Crystal; Symmetry; Theory; Bare plasma frequency ωpl [eV]; Root-mean-square Fermi velocity [×10⁵ m/s]; Bulk resistivity × electron mean free path [×10⁻¹⁶ Ω m²]; Smallest intraband plasma frequency [eV]; Drude plasma energy (maximum over directions) [eV]; Product of resistivity and electron mean free path along the most favourable axis [×10⁻¹⁶ Ω m²]; lab value
PdAu2Bi2; C2/m; r2SCAN; 4.76; 6.57; 15.1; 4.25; 5.17; 12.8; -
Ti₄GaC₂Se; P6̄m2; r2SCAN; 3.04; 4.26; 23.3; 2.30; 3.35; 19.1; -
VRu2Be; P4/mmm; r2SCAN; 5.33; 5.14; 10.1; 4.04; 5.87; 8.83; -
Fe₂ZnGa; P4/mmm; r2SCAN; 4.16; 4.07; 12.3; 4.02; 4.44; 11.0; -
TaRuS₄; Amm2; r²SCAN+rVV10; 1.60; 2.35; 48.7; 0.46; 2.28; 26.2; -
Cd₂InBi₅; Cm; r²SCAN+rVV10; 3.94; 6.69; 22.6; 3.68; 4.07; 21.3; -
Y₂CoIr₃; R3̄m; r2SCAN; 2.43; 2.71; 24.5; 2.41; 2.47; 24.5; -
ZnGaAl5; P4/mmm; r2SCAN; 9.51; 12.5; 7.17; 8.71; 9.89; 6.71; -
Rh₄IrGa₅; P4/mmm; r2SCAN; 4.75; 6.22; 16.2; 4.47; 4.89; 15.1; -
ω-Ti; -; r2SCAN; 2.74; 2.62; 18.7; 2.73; 2.74; 17.9; Ti (P63/mmc): plasma energy = 2.52 eV (Drude fit by eye to infrared optical constants)
Y₃ScSi₂C; Immm; r2SCAN; 1.24; 4.35; 149; 1.07; 1.48; 117; -
ZrTiZn₆; P6̄m2; r2SCAN; 3.90; 4.02; 14.8; 3.63; 4.03; 14.4; -
Zr3Mn; Immm; r2SCAN; 2.95; 2.73; 16.9; 2.49; 3.22; 13.8; -
Zr2RhGa; P21/m; r2SCAN; 2.85; 2.63; 17.6; 2.38; 3.08; 15.5; -
Ta₂Nb₁₀RuAu₃; Pmmm; r2SCAN; 2.50; 1.86; 17.1; 2.40; 2.57; 16.2; -
CaAg4Ga2; R-3m; r2SCAN; 5.77; 8.84; 13.6; 4.43; 6.34; 11.7; -
TiCo₂Zn; P4/mmm; r2SCAN; 3.62; 4.76; 18.4; 1.33; 4.33; 13.0; -
ZrSi₂; Pnma; r2SCAN; 2.42; 5.51; 48.9; 2.16; 2.59; 45.4; -
Ti₆ZnBi; P6̄m2; r2SCAN; 2.20; 2.39; 25.4; 1.76; 2.88; 15.0; -
Pd₄SnSb₃; Imm2; r2SCAN; 5.78; 8.51; 13.2; 5.31; 6.14; 11.8; -
Sr₃SnN; Cmmm; r²SCAN+rVV10; 1.09; 4.14; 173; 1.02; 1.14; 160; -
V₂Pd₈In; C2/m; r2SCAN; 2.20; 1.95; 22.0; 2.05; 2.33; 19.1; -
Ba₂Pd₆PtGe; C2/m; r2SCAN; 2.50; 4.26; 35.9; 2.07; 2.74; 29.4; -
TlI2Br6; C2/c; r²SCAN+rVV10; 1.05; 2.21; 105; 0.18; 1.77; 37.5; -